La₂NSeF in I4̄m2 by r2SCAN meta-GGA → E_f -2.66 eV per atom
Y₂Bi₂Te₃ in R3̄m by r2SCAN+D4 → density 6.54 g/cm3, E_compound − E_competing phases 70 meV atom⁻¹, D(E_F) 0.23 per eV per atom
GeSb2Se2Te2 in R3m, sheet, 1 layer by vdW-DF-cx → energy of cleavage 0.39 J/m^2
BaFe2AsTe2 in Cmcm by r2SCAN+rVV10 → density 5.79 g/cm3, E_compound − E_competing phases 55 meV atom⁻¹, cohesive energy of the solid 4.09 eV per atom
Hf₂BiH₂ in P3̄m1 by rev-vdW-DF2 → calculated VBM–CBM gap 0.00 eV
YCuZn in Imm2 by phonons alone in r2SCAN, at 300 K → electron λ_mfp (300 K, r2SCAN) 3.9 nm
K₂Ag₃Cl in P321 by vdW-DF3-opt2 → E_f -0.63 eV per atom
LiBeH3 in C2/c by r2SCAN meta-GGA → density 0.81 g/cm3, E_compound − E_competing phases 15 meV atom⁻¹
SnSi3 in P3m1 by PET-OMat-S (machine-learned potential) → E_f 0.15 eV per atom
BaUO4 in I41/a by r2SCAN+rVV10 → calculated VBM–CBM gap 1.97 eV
BaAlGeH in P3m1, +2% biaxial strain in the (0001) plane by BLYP → average electron effective mass 0.08 m_e
LiMn2BO4 in I-42m by r2SCAN meta-GGA → net magnetization 0.00 μ_B/atom
magnesite (MgCO3) in R-3c, +1% biaxial strain in the (0001) plane by DFT (PBEsol) → minimum optical phonon frequency ω_min at the Γ point (imaginary modes negative) 212.0 cm⁻¹, orientation-averaged phonon thermal conductivity at 300 K 15.03 W/m·K, phonon thermal conductivity perpendicular to the c-axis at 300 K 15.24 W/m·K, κ_L,c(300 K) 14.61 W/m·K, directionally averaged lattice thermal conductivity at 300 K without isotope scattering 15.40 W/m·K; vs experiment: unstrained MgCO3 (R-3c): thermal conductivity = 7.32 W/(m K) (polycrystal, 99% dense, 308 K, steady state); unstrained MgCO3 (magnesite, R-3c): thermal conductivity = 5.83 W/(m K) (polycrystal, 298 K, average over crystal orientations), thermal conductivity = 5.83 W/(m K)
CrB-type HfAl by BEEF-vdW → calculated VBM–CBM gap 0.00 eV
rock-salt lanthanum monosulfide in Fm3̄m by r2SCAN meta-GGA → near-Fermi-level density of states (DOS, window half-width ≈ 0.2 eV) 0.551 states/eV per atom, mean Fermi speed 7.277 10⁵ m/s, Voigt–Reuss–Hill shear modulus 42.75 GPa, Hill-averaged Young's modulus 109.8 GPa, C11 201.4 GPa, C12 26.35 GPa
NaSr₂RhO₆ in P2₁ by r2SCAN meta-GGA → V/N 13.6 Å^3/atom
NaCl-type hafnium monoboride by DFT (PBEsol) (remark: without LO-TO splitting) → maximum zone-center phonon frequency (no LO-TO splitting) 472 cm⁻¹
HfNi₂Si₂ in I4/mmm by r2SCAN meta-GGA → flat-surface absorptance averaged over the solar spectrum 45 %, Q_LSP (−ε′/ε″) at 633 nm 0.00, 633 nm reflectivity 42 %, reflectance contrast between polarisations at 633 nm 7 points, E_p,mid/E_p,max of the three principal plasma energies 0.71
La₂Br₂Cl in C2/m by r2SCAN+rVV10 → V/N 33.1 Å^3/atom
Tl₃ScBr₆ in R3̄ by r2SCAN+rVV10 → net magnetization 0.00 μ_B/atom
FeIrO₄ in I4₁md by r2SCAN+U → E_f -1.24 eV per atom
Cu2WSe4 in Pma2 by r2SCAN+D4 → V/N 24.3 Å^3/atom
GeF₃ in P2₁ by r2SCAN, an upper bound → polar well depth 14.7 meV atom⁻¹, polarisation switching energy barrier E_b 14.7 meV atom⁻¹
Fe₆Ge₂B in P6̄2m by r2SCAN meta-GGA → V/N 11.4 Å^3/atom
CaCo₃C in Pm3̄m by r2SCAN meta-GGA → V/N 12.0 Å^3/atom
HfTaCN in P4/mmm by MACE-MPA-0 (machine-learned potential) → V/N 11.5 Å^3/atom
bismuth oxide in Cmc2₁ by r2SCAN+rVV10 → V/N 17.9 Å^3/atom; vs experiment: Bi2O3 (P-421c): volume = 16.88 Å³/atom (diffraction)
zinc-blende CdTe in F-43m by HSE06 with spin-orbit coupling → HSE06+SOC band gap 1.28 eV, energy separation between the VBM and the split-off band in HSE06 0.945 eV, VB-edge spin splitting Δ_v from HSE06 0.000 meV, conduction-band-edge spin splitting calculated with HSE06 0.000 meV, CBM Rashba splitting coefficient calculated with HSE06 0.00 eV Å, valley splitting energy at the top of the valence band with the HSE06 hybrid functional 0.000 meV; vs experiment: band gap = 1.56 eV (zincblende, 300 K)
Nb3WS3Se4Te in Cm by rev-vdW-DF2 → near-Fermi-level density of states (DOS, window half-width ≈ 0.4 eV) 0.613 states/eV per atom, W₄S₃Se₄Te–Nb₄S₃Se₄Te mixing energy (Cm endmembers as reference) -2.065 meV atom⁻¹
Cs₂CuMnS₄ in I4̄ by DFT (PBE) → E_f -0.75 eV per atom
NbBS in P3̄m1 by PBEsol with the coupling to phonons → Sommerfeld coefficient 2.55 mJ/(mol K²)
rock-salt calcium sulfide in Fm3̄m, +0.8% biaxial strain in the (111) plane by DFT (PBEsol) → minimum optical phonon frequency ω_min at the Γ point (imaginary modes negative) 224.4 cm⁻¹, orientation-averaged phonon thermal conductivity at 300 K 25.30 W/m·K, phonon thermal conductivity perpendicular to the c-axis at 300 K 25.29 W/m·K, κ_L,c(300 K) 25.33 W/m·K, directionally averaged lattice thermal conductivity at 300 K without isotope scattering 27.17 W/m·K